Tables give the first ionisation energy of manganese as 7.43 eV.

For Es, the first ionisation energy is 6.37 eV.